First-principles data

Na3BaYb2BiSb2 (Amm2) by r²SCAN+rVV10 => 400–700 nm absorption cross section per volume of a sphere in water in the small-particle limit 7.7 μm²/μm³, 700–1350 nm absorption cross section per volume of a sphere in water in the small-particle limit 2.0 μm²/μm³
BaIr on amorphous Al2O3 by r²SCAN with HSE06 band edges (remark: a learned potential made the glass; doubtful) => hole barrier height 4.81 eV
CuSO4 (Pnma, no. 62) by r²SCAN shifted to the HSE06 gap => static index of refraction (electronic only) 1.77, optical dielectric constant 3.14, optical constant n at 589 nm 1.81, long-wavelength birefringence 0.036, 589 nm birefringence 0.042, Abbe number 25 [observed: refractive index 1.733 (at 589 nm, 298 K)]
tetragonal GaAgS2, -4.5% biaxial strain in the (001) plane by r²SCAN => ΔE vs. the undeformed cell 18.70 meV atom⁻¹, average in-plane normal stress (+ tensile, − compressive) -3.206 GPa
NiMg2O3 (P-3m1, no. 164) by r²SCAN+U => electric field gradient (EFG) Vzz at magnesium nuclei 0.087 ×10²¹ V/m², Mg quadrupolar asymmetry parameter ηQ 0.00, modulus of the magnesium nuclear quadrupole coupling e²Qq/h 0.420 MHz, highest-frequency Mg NQR line 0.126 MHz, electric field gradient (EFG) Vzz at nickel nuclei 0.113 ×10²¹ V/m², Ni quadrupolar asymmetry parameter ηQ 0.00
Al51Cr7Ca4 (P-3m1, no. 164) by r²SCAN => elastic stiffness C11 162 GPa, elastic stiffness C12 44.1 GPa, elastic stiffness C13 44.0 GPa, elastic stiffness C33 143 GPa, elastic stiffness C44 58.2 GPa, elastic stiffness C14 2.1 GPa
BiCa2 (I4/mmm, no. 139), free holes by r²SCAN + SOC (remark: The undoped crystal's own electrons and holes change the coefficient by 10 μV/K or more up to 10¹⁹ per cm³ at 300 K, up to 10²⁰ at 600 K and up to 10²¹ at 900 K, and the second set's often at heavier doping and lower temperature too. Those values, of which some even have their sign reversed, hang on the gap, and on giving electrons and holes the same relaxation time. r2SCAN usually makes a gap too narrow. HSE06 gives these bands a gap of 0.44 eV) => Seebeck coefficient α for a doping density of 1e+18/cm³ at 300 K -49 μV/K, Seebeck coefficient α for a doping density of 1e+19/cm³ at 300 K 168 μV/K, Seebeck coefficient α for a doping density of 1e+20/cm³ at 300 K 231 μV/K, Seebeck coefficient α for a doping density of 1e+21/cm³ at 300 K 77 μV/K
AuSr2Sb (Fm-3m, no. 225) by r²SCAN => lowest q = 0 optical phonon frequency ν_opt (minus sign if imaginary) 44.62 cm^-1, average lattice thermal conductivity at 300 K 0.888 W m⁻¹ K⁻¹, κl,avg (300 K, no isotope scattering) 0.889 W m⁻¹ K⁻¹
Cr2ZnF12 (P-1, no. 2) by r²SCAN+U+rVV10 => elastic stiffness C11 45.2 GPa, elastic stiffness C12 16.8 GPa, elastic stiffness C13 14.1 GPa, elastic stiffness C22 73.7 GPa, elastic stiffness C23 20.0 GPa, elastic stiffness C33 43.1 GPa
Zn2LaCsCl8 (R-3, no. 148) by r²SCAN+rVV10 => distance between the nearest zinc and chlorine atoms 2.18 angstrom, distance between the nearest lanthanum and chlorine atoms 2.80 angstrom, distance between the nearest cesium and chlorine atoms 3.68 angstrom
Ba3Al2H6P6O18 (R-3, no. 148) by r²SCAN => elastic stiffness C15 4.2 GPa
NaRbI2O6 (Pm, no. 6) by HSE06 => formation energy per atom -0.8 eV atom⁻¹
LaCuTe2 (P-421m) by r²SCAN+rVV10 => energy above the convex hull 231 meV atom⁻¹, cohesive energy 4.34 eV atom⁻¹, D_calc 5.95 g cm⁻³, formation energy with SOC -0.994 eV atom⁻¹
Ti5Ga2C3 (R-3m) by r²SCAN => real part of the dielectric function at 633 nm 4.6, imaginary relative permittivity (2nk) at 633 nm 22
ScLiO2 (P6_3/mmc, no. 194) by HSE06 => calculated lowest direct bandgap 5.34 eV, D_calc 2.81 g cm⁻³, E_compound − E_competing phases 157 meV atom⁻¹
AlGa6AsSb6 (R3m, no. 160) by r²SCAN => volume 28 A^3/atom
Ga2Hf6B (P-62m, no. 189) by r²SCAN => electric field gradient (EFG) Vzz at gallium nuclei 9.64 ×10²¹ V/m², Ga quadrupolar asymmetry parameter ηQ 0.00, modulus of the gallium nuclear quadrupole coupling e²Qq/h 39.8 MHz, highest-frequency Ga NQR line 19.9 MHz, electric field gradient (EFG) Vzz at boron nuclei -1.14 ×10²¹ V/m², B quadrupolar asymmetry parameter ηQ 0.00
Fe2Si (P-3m1, no. 164), -1% biaxial strain in the (0001) plane by PBEsol+SOC => mean density of states in a window of roughly ±0.2 eV centred on EF 0.578 states/eV per atom, maximum local spin moment 2.505 Bohr magnetons, max. abs. orbital moment on a single atom 0.044 Bohr magnetons
ordered Mg0.2Zn0.8Se (I-4m2, no. 119) by PET-MAD-S 1.6 (machine-learned potential) => volume 23 A^3/atom
Ti3La6S14 (P3, no. 143), (01-11) face, top layer LaS, then LaS and S, from the bulk band edges by r²SCAN => E_vac − E_VBM 2.9 eV
Sn3In3Cu4 (P3m1, no. 156) by LDA => mean density of states in a window of roughly ±0.2 eV centred on EF 0.315 states/eV per atom
C8H8N2Br2 (C2/m, no. 12) by r²SCAN+rVV10 => volume 12 A^3/atom [observed: volume 12.27 Å³/atom (295 K, diffraction)]
TlGdTi2O6 (Pmc21), (001) surface by r²SCAN (remark: may be polar) => surface energy per unit area 1.8 J m-2
alpha-Li3Sb by HSE06 => volume 19 A^3/atom [observed: volume 19.88 Å³/atom (diffraction)]